With r²SCAN, we obtain for SnGe11 (space group C222) a lattice parameter a of 5.753 Å, a unit-cell edge length b of 17.25 Å, a c of 5.753 Å, a D_calc of 5.338 g/cc and a mean nearest-neighbour distance of 2.476 Å.
With r²SCAN, we obtain for ordered In0.375Ga0.375Al0.25P (space group Pm) a lattice parameter a of 6.901 Å, a unit-cell edge length b of 3.978 Å and a c of 13.21 Å.
With r²SCAN, we obtain for Ru2CuAl6 (space group C2/m) (+1.2% uniaxial strain along [100]) a lattice parameter a of 9.057 Å, a unit-cell edge length b of 3.126 Å, a c of 9.386 Å, a D_calc of 5.700 g/cc, a mean nearest-neighbour distance of 2.573 Å and a shortest Al–neighbor distance in the first coordination shell of 2.552 Å.
With r²SCAN, we obtain for rhodium replacing titanium (Rh(Ti)) in AlB2-type titanium diboride (substitution level 1/8) a lattice parameter a of 3.034 Å, a c of 3.224 Å, an average nearest-neighbor distance at the 12-coordinate dopant site of 2.411 Å and a lattice volume change on a per-atom basis of 0.332 %.
Calculations on gallium replacing zinc (Ga(Zn)) in La2Zn2AsSbO2 (space group P4mm) (x_Ga = 12.5%) with r²SCAN yield a lattice parameter a of 4.191 Å, a c of 9.265 Å, an average nearest-neighbor distance at the 8-coordinate dopant site of 2.834 Å and a lattice volume change on a per-atom basis of 0.525 %.
Calculations on V2SiMoC4 (space group P3m1) with r²SCAN yield a lattice parameter a of 3.146 Å, a c of 10.71 Å, a D_calc of 4.958 g/cc, a mean nearest-neighbour distance of 1.918 Å, a shortest V–neighbor distance in the first coordination shell of 1.889 Å and a maximum first-shell bond length around vanadium of 2.030 Å.
With r²SCAN, we obtain for C49 titanium disilicide (-1% (100) biaxial strain) a lattice parameter a of 3.549 Å, a unit-cell edge length b of 13.38 Å, a c of 3.529 Å, a D_calc of 4.124 g/cc, a mean nearest-neighbour distance of 2.481 Å and a shortest Ti–neighbor distance in the first coordination shell of 2.569 Å. As measured, TiSi2 (Cmcm) has a = 3.55, b = 13.49, c = 3.55 Å (film, X-ray diffraction, on the paper's own axes). As measured, unstrained TiSi2 (C49, Cmcm) has a density of 3.85 g/cm³ (X-ray).
With r²SCAN, we obtain for Nb2Se3 (space group P21/m) (+2.4% (100) biaxial strain) a lattice parameter a of 6.537 Å, a unit-cell edge length b of 3.554 Å, a c of 9.506 Å, a D_calc of 6.582 g/cc, a mean nearest-neighbour distance of 2.584 Å and a shortest Se–neighbor distance in the first coordination shell of 2.516 Å. When Nb2Se3 (P21/m) is measured, a = 6.503, b = 3.434, c = 9.215 Å (diffraction, on the paper's own axes). When unstrained Nb2Se3 (Mo2S3 type, P21/m) is measured, the density is 7.012 g/cm³ (X-ray density, X-ray diffraction).
With r²SCAN, we obtain for SrLaAgSe3 (space group C2/m) a lattice parameter a of 18.83 Å, a unit-cell edge length b of 4.254 Å and a c of 8.712 Å.
Calculations on SrSc2In3 (space group P4/mmm) with r²SCAN yield a lattice parameter a of 3.685 Å and a c of 11.30 Å.
Calculations on Na2Ga2GeS6 (space group Fdd2) with r²SCAN yield a lattice parameter a of 12.597 Å, a unit-cell edge length b of 22.696 Å and a c of 7.337 Å. In the lab, it shows a = 12.405, b = 22.73, c = 7.274 Å (single crystal, 293 K, single-crystal X-ray diffraction, on the paper's own axes).
Calculations on ordered Mg0.5Zn0.5S0.5Se0.5 (space group R3m) (+3% (10-10) biaxial strain) with r²SCAN yield a lattice parameter a of 3.957 Å, a c of 40.56 Å, a D_calc of 3.543 g/cc, a mean nearest-neighbour distance of 2.440 Å, a shortest Se–neighbor distance in the first coordination shell of 2.465 Å and a maximum first-shell bond length around selenium of 2.638 Å.